CaLaPtAu (space group F-43m) by r2SCAN => ε2^inter(3 eV) 9.1, ε2^inter(5 eV) 9.1
RbSr(CO3)F (space group P-6m2) by r2SCAN => ν of the strongest IR band 1445 cm^-1, highest infrared intensity among the vibrational modes 2462 km/mol, total infrared intensity 3352 km/mol, highest longitudinal-optic (LO) polar mode frequency 1521 cm^-1
rock-salt MgSe (space group Fm-3m), interstitial Se, in the growth that favours it most by r²SCAN with HSE06 band edges => ΔEf(q = +2) with the Fermi energy at the VBM 1.32 eV, ΔEf(q = +1) with the Fermi energy at the VBM 1.64 eV, ΔEf(q = 0) with the Fermi energy at the VBM 2.56 eV
NbVO4(010) slab (space group C2/m), NbVO4-terminated, with NbVO4 beneath by r²SCAN+U => m_loc of the uppermost V sites 1.44 μ_B
DyCu2Ge2 (space group I4/mmm) by r2SCAN => shortest Cu–Ge distance 2.42 angstrom, shortest Dy–Ge distance 3.10 angstrom
La3PtN (space group Pnma) by r2SCAN => heat of formation -1.18 eV per atom
R-Nb2O5 by r2SCAN => dimensionless Fröhlich coupling strength for electrons 1.83, binding energy of the electron polaron 166 meV, e⁻ polaron eff. mass 1.0 m₀, Fröhlich α (holes) 3.59, hole polaron binding energy 335 meV, average longitudinal optical (LO) phonon energy 89 meV
Fe5Rh6Zn (space group Immm) by r2SCAN => C11 358 GPa, C12 161 GPa, C13 116 GPa, C22 309 GPa, C23 164 GPa, C33 356 GPa
PtTe2Br (space group C2/m) by HSE06 => theoretical bandgap energy 0.17 eV
Mg3RhCu2 (space group P-3m1) by r2SCAN => density of states at the Fermi energy 0.36 per eV per atom
wurtzstannite Cu2ZnSiSe4 by r2SCAN => volume 21.1 A^3/atom
CaLaS2, thin film exposing the (110) face, approximately 12 Å thick, {100} in cubic notation, with lead replacing the outermost calcium by PBEsol => average nearest-neighbor distance ⟨dNN⟩ 2.798 angstrom, thickness between the outermost atoms 8.757 angstrom, distance from a substituent to the closest unsubstituted atom of the slab 2.794 angstrom
BeNH (space group P4/nmm) by r²SCAN+rVV10 => layer exfoliation energy 23.8 meV/Å², E_exf 37 meV per atom, ionisation energy of the monolayer 4.28 eV, electron affinity of an isolated layer 0.52 eV, monolayer thickness between outermost atomic centers 3.64 angstrom
Ta3Hg (space group Pm-3n) by RPA@r²SCAN (remark: doubtful: it includes the strain energy of another functional's geometry) => heat of formation 0.23 eV per atom
MoCo4Ga3 (space group P4/mmm) by WC => electronic density of states near the Fermi level (within about 0.2 eV) 0.642 states/eV per atom
Bi8Te3 (space group R-3m) by r²SCAN+rVV10 => total DOS at the Fermi energy calculated with SOC 0.06 per eV per atom
MnFeGa (space group Pnma) by r2SCAN => bare plasma frequency ωpl 4.15 eV, root-mean-square Fermi velocity 4.66 ×10⁵ m/s, ρ0λ product 16.7 ×10⁻¹⁶ Ω m², minimum plasma frequency 3.56 eV, maximum plasma energy ħω_p 5.06 eV, ρλ product along the best axis 11.9 ×10⁻¹⁶ Ω m²
FrKI2 (space group R-3m) by r²SCAN+SOC => spin-splitting energy ΔE (VB) 0.00 meV, spin-splitting coefficient αVB 0.00 eV Å, conduction-band spin splitting 0.00 meV, spin-splitting parameter α of the conduction band 0.00 eV Å
MgZn5Be4S10 (space group Cm), bands: hse06, direction: fastest, kelvin: 300, field: 100, length: 50 by ensemble Monte Carlo (on r²SCAN's valleys corrected by HSE06) => maximum electron drift velocity 1.53 10⁷ cm/s, electric field to reach 90% of the maximum electron drift velocity 130 kV/cm, electron velocity roll-off from the peak field Ep to 2E_p 15 %, electron drift velocity at 100 kV/cm 1.24 10⁷ cm/s, average energy per electron in an electric field of 100 kV/cm 0.080 eV, average electron velocity over the first 50 nm at 100 kV/cm 1.20 10⁷ cm/s
AuRhS2 (space group P2/c) by r2SCAN => conduction-band effective mass 0.34 m₀
LaCo2Si (space group R-3m) by PBEsol => lowest zone-centre optic mode frequency (negative when imaginary) 83.37 cm^-1
WMoSe2S2 (space group P-6m2) by evGW0 from r²SCAN => minimum vertical QP gap in eigenvalue-only self-consistent GW with fixed W (evGW0) 1.32 eV [measured: WMoSe2S2 (alloy, P63/mmc): optical gap = 1.74 eV (nanostructure, UV-Vis absorbance)]
AlB3P2As2 (space group P3m1), under biaxial strain of +2% in the (0001) plane by PET-OMat-S (machine-learned potential) => lowest zone-centre optic mode frequency (negative when imaginary) 68.86 cm^-1
amorphous Hf0.56La0.27Si0.17OxNy (N/(N+O) = 0.34) by r²SCAN+rVV10 (remark: a learned potential made the glass) => k_min(300 K) in the Cahill-Pohl model 0.85 W/m-K, Cahill minimum lattice thermal conductivity κ_min at high temperature 0.94 W/m-K, longitudinal sound velocity 4.75 km/s, transverse speed of sound 2.47 km/s
CuAl2O4 (space group I4_1/amd) by r2SCAN => shortest Al–O distance 1.90 angstrom, shortest Cu–O distance 1.95 angstrom
InGe2TaO8 (space group I-4m2) by r2SCAN => orientationally averaged static dielectric constant ε(0) 14.3, average polar phonon energy 69 meV, mean phonon energy 50 meV
Zr2NbSe4 (space group C2/m) by r2SCAN => bulk modulus B 78 GPa
SrGe2P2 (space group P4_2mc) by r²SCAN shifted to the HSE06 gap => n(0) 3.23, clamped-ion dielectric permittivity ε(∞) 10.4, real part of the complex refractive index at 589 nm 4.08, optical birefringence (λ → ∞) 0.256, Δn at 589 nm 0.317, direct optical absorption onset E_onset at 1 μm⁻¹ 2.03 eV
rhombohedral KNbO3 (space group R3m) by MACE-MPA-0 (machine-learned potential) => lowest zone-centre optic mode frequency (negative when imaginary) 159.3 cm^-1
Sr2(CN2)Cl2 (space group C2/m) by HSE06 => theoretical bandgap energy 5.54 eV
Ta5B6 (space group Cmmm), at 600 K by r2SCAN => median mean free path of heat-carrying phonons 50 nm, median group velocity of heat-carrying phonons 2.9 km/s, median lifetime of the phonons responsible for heat conduction 20 ps
Ca3Mn2Si4O14 (space group C2/c) by HSE06 => clamped-ion dielectric permittivity ε(∞) 3.15, optical index n 1.77, birefringence magnitude 0.085, reflectance R (hν < Eg) 0.078, αe 27.1 Å³ per formula unit